{"compound": "Ni7Zn2Ga3", "space_group": "Fmmm", "method": "DFT (r2SCAN)", "density [g/cm³]": 9.03, "energy above competing phases [meV/atom]": 17, "cohesive energy [eV/atom]": 3.96, "states at Fermi level [per eV per atom]": 0.41}
{"compound": "Cu2ZrP2", "space_group": "P-3m1", "method": "r2SCAN with spin–orbit coupling", "remark": "The undoped crystal's own electrons and holes change the coefficient by 10 μV/K or more up to 10²¹ per cm³ at 300 K, up to 10²¹ at 600 K and up to 10²¹ at 900 K, and the second set's often at heavier doping and lower temperature too. Those values, of which some even have their sign reversed, hang on the overlap, and on giving electrons and holes the same relaxation time. r2SCAN can close a real gap. HSE06 gives these bands no gap", "undoped Seebeck coefficient (a, 300 K) [μV/K]": 4, "undoped Seebeck coefficient (a, 600 K) [μV/K]": 8, "undoped Seebeck coefficient (a, 900 K) [μV/K]": 12, "undoped Seebeck coefficient (c, 300 K) [μV/K]": -10, "undoped Seebeck coefficient (c, 600 K) [μV/K]": -17, "undoped Seebeck coefficient (c, 900 K) [μV/K]": -22}
{"compound": "C11H8N2S", "space_group": "P21", "method": "r2SCAN+rVV10", "shear modulus [GPa]": 4.2, "Young's modulus [GPa]": 11.2, "Poisson ratio": 0.33, "density [g/cm³]": 1.49, "hydrostatic bulk modulus [GPa]": 10.7, "universal anisotropy index": 1.8}
{"compound": "Ga3PdMg4", "space_group": "P4/mmm", "method": "DFT (r2SCAN)", "bulk modulus [GPa]": 64}
{"compound": "Zn2AuLaGe", "space_group": "Imm2", "method": "PET-OMat-S (machine-learned potential)", "lowest optical phonon at the zone centre (negative if imaginary) [cm⁻¹]": 43.10}
{"compound": "ZnCu5P", "space_group": "P4/mmm", "method": "DFT (r2SCAN)", "volume [Å³ per atom]": 13}
{"compound": "ordered Hf0.25Ti0.75Al2", "space_group": "Cm", "method": "DFT (r2SCAN)", "formation energy [eV per atom]": -0.5}
{"compound": "Ga3FeLa4O12", "space_group": "P-1", "method": "r2SCAN+U", "formation energy [eV per atom]": -3.0}
{"compound": "CoNdSi3", "space_group": "I4mm", "method": "DFT (r2SCAN)", "highest mode slope [cm-1/GPa]": 5.0, "highest mode Gruneisen parameter": 1.66, "least Gruneisen parameter of modes from 50 cm-1": 1.37, "bulk modulus [GPa]": 126}
{"compound": "SnBiF5", "space_group": "Cm", "method": "DFT (r2SCAN)", "bulk modulus [GPa]": 25}
{"compound": "SrCa7Zr12O32", "space_group": "Cm", "method": "DFT (r2SCAN)", "density [g/cm³]": 4.37, "energy above competing phases [meV/atom]": 62, "cohesive energy [eV/atom]": 6.94}
{"compound": "Ag2GeSbS4", "space_group": "Pmn21", "method": "DFT (r2SCAN)", "density of states within about 0.4 eV of the Fermi level [states/eV per atom]": 0.115}
{"compound": "AlSr2Si", "space_group": "Amm2", "method": "DFT (r2SCAN)", "electrons per atom (filled shells, Al 3p)": 2.8, "band centre from the Fermi level (filled shells, Al 3p) [eV]": -1.67, "electrons per atom (filled shells, Si 3p)": 3.7, "band centre from the Fermi level (filled shells, Si 3p) [eV]": -1.81}
{"compound": "C12H16O3S", "space_group": "P21", "method": "r2SCAN+rVV10", "mean Bader basin volume (C) [Å³]": 9.4, "mean Bader basin volume (H) [Å³]": 6.4, "mean Bader basin volume (O) [Å³]": 14.8, "mean Bader basin volume (S) [Å³]": 17.2}
{"compound": "AuRbGeSe3", "space_group": "C2/m", "method": "r2SCAN+rVV10", "mean electron effective mass [electron masses]": 0.45}
{"compound": "AlCu2TeSe2 (100) surface", "space_group": "Cmc21", "system": "11.8 Å thin film", "method": "PET-MAD-S 1.6 (machine-learned potential)", "surface energy [J/m²]": 0.3}
{"compound": "ZnO (zinc(II) oxide)", "system": "p-type conduction", "method": "PBEsol on HSE06 bands with spin–orbit coupling", "conductivity mass at 300 K (a) [m_e]": 1.7, "conductivity mass at 300 K (c) [m_e]": 2.7}
{"compound": "TiIn2SrF8", "space_group": "P2/m", "method": "r2SCAN+U+rVV10 shifted to the HSE06 gap", "theoretical onset above band gap [eV]": 0.29, "onset of direct absorption at 10 per μm [eV]": 3.29, "direct absorption at 589 nm [per μm]": 0.00, "efficiency of an ideal solar cell 0.5 μm thick by direct absorption [%]": 15.5}
{"compound": "YCr3(BO3)4", "space_group": "R32", "method": "r2SCAN+U", "gap slope with pressure [meV/GPa]": 21.7, "theoretical gap slope with log volume [eV]": -4.02, "theoretical least direct gap slope with log volume [eV]": -4.49, "log moment slope with log volume": 0.15, "hydrostatic bulk modulus [GPa]": 185}
{"compound": "Sc5CuSe8", "space_group": "F-43m", "system": "T = 300 K", "method": "DFT (r2SCAN)", "lattice thermal conductivity [W/(m K)]": 3.6, "isotopically pure lattice thermal conductivity [W/(m K)]": 3.6, "lattice thermal conductivity in 100 nm grains [W/(m K)]": 2.1, "lattice thermal diffusivity [mm²/s]": 2.2, "isochoric heat capacity [MJ/(m³ K)]": 1.61, "heat capacity weighted anharmonic linewidth percent of frequency": 1.9}
{"compound": "GaAs (gallium(III) arsenide)", "lab value": "electronic permittivity 10.88 (300 K)", "method": "DFT (r2SCAN)", "electronic permittivity by r2SCAN": 11.48}
{"compound": "Al2O3 (aluminium oxide)", "space_group": "P1", "lab value": "Al2O3 (R-3c): band gap 8.8 eV; Al2O3 (α, R-3c): band gap 8.8 eV (direct)", "method": "hybrid DFT (HSE06)", "theoretical least direct gap [eV]": 6.13, "theoretical band gap with spin-orbit coupling [eV]": 6.13}
{"compound": "RbLiPu2Br8", "space_group": "P2/m", "method": "r2SCAN+rVV10", "formation energy [eV per atom]": -1.8}
{"compound": "NaKS3", "space_group": "Cmc21", "method": "r2SCAN+rVV10", "electron mass (along a) [m_e]": 0.29, "electron mass (along c) [m_e]": 0.61, "electron mass (along b) [m_e]": 10}
{"compound": "TbFeO3 (terbium orthoferrite)", "space_group": "Pnma", "system": "(001)-oriented surface, top layer 2 O, then O, from the bulk band edges", "method": "hybrid DFT (HSE06)", "remark": "4f levels left out", "surface electron affinity [eV]": 2.9}
{"compound": "GaPdSm", "space_group": "Pnma", "method": "DFT (r2SCAN)", "formation energy [eV per atom]": -0.9}
{"compound": "ZnCdHg2S4", "space_group": "I-42m", "method": "r2SCAN+rVV10", "shear modulus [GPa]": 18, "Young's modulus [GPa]": 48}
{"compound": "Ba3CdTa2O9 (barium cadmium tantalate)", "space_group": "P-3m1", "system": "electrons in the conduction band", "method": "r2SCAN with spin–orbit coupling", "highest power factor over relaxation time (with a coefficient of at least 100 microvolt per K, 300 K) [×10¹⁰ W/(m K² s)]": 6.1}
{"compound": "Mn8CrNb3", "space_group": "Cm", "method": "DFT (r2SCAN)", "volume [Å³ per atom]": 15}
{"compound": "Co2ScP2 (103) surface", "space_group": "I4/mmm", "method": "DFT (r2SCAN)", "work function [eV]": 4.1}
{"compound": "CuTaO3", "space_group": "C2/m", "lab value": "CuTaO3 (R-3c): band gap 2.23 eV (powder, diffuse reflectance)", "method": "PBE0", "theoretical least direct gap [eV]": 3.81, "density [g/cm³]": 6.88, "energy above competing phases [meV/atom]": 8}
{"compound": "MnNiBiTlO6", "space_group": "Pc", "method": "r2SCAN+U", "volume [Å³ per atom]": 11}